Calculated properties

When W4TaSiB2 [I4/mcm, #140] is calculated with r2SCAN, the average volume per atom is 13 Å3/atom.
When RbBe2BO3F2 [R32, #155] is calculated with r2SCAN+rVV10, the average volume per atom is 12 Å3/atom. When it is measured, the volume is 12.53 Å³/atom (293 K, diffraction).
When NiAs-type NiS (at 15 GPa) is calculated with PBEsol, the average volume per atom is 12 Å3/atom. In experiments on NiS (P63/mmc) at ambient pressure, the volume is 13.71 Å³/atom (300 K, diffraction).
We ran PBEsol on zinc-blende GaN [F-43m] and found that its average volume per atom is 11 Å3/atom. Experiment gives GaN (P63mc) a volume of 11.52 Å³/atom (diffraction).
When cristobalite-type BPO4 [I-4] is calculated with PBEsol, the average volume per atom is 11 Å3/atom. In experiments on BPO4 (I-4), the volume is 10.38 Å³/atom (diffraction).
When LaCoBe2 [R-3m] is calculated with r2SCAN+rVV10, the average volume per atom is 16 Å3/atom.
When La4Si2PSe2 [P-3m1] is calculated with PBEsol, the average volume per atom is 25 Å3/atom.
We ran r2SCAN on elpasolite-type N2H8NaFeF6 and found that its average volume per atom is 9 Å3/atom.
When Fe2KF6 [P-31c, #163] is calculated with r2SCAN+U+rVV10, the average volume per atom is 15 Å3/atom.
We ran HSE06 on Ruddlesden-Popper PbBa2O4 and found that its average volume per atom is 18 Å3/atom. In experiments on PbBa2O4 (I4/mmm), the volume is 17.44 Å³/atom (diffraction).
When 3C-SiC [F-43m] (+2.4% uniaxial strain along [110]) is calculated with MS2, the average volume per atom is 10 Å3/atom. Experiment gives unstrained SiC (F-43m) a volume of 10.35 Å³/atom (diffraction).
When Au5Mg2 [C2/m, #12] is calculated with r2SCAN, the average volume per atom is 17 Å3/atom.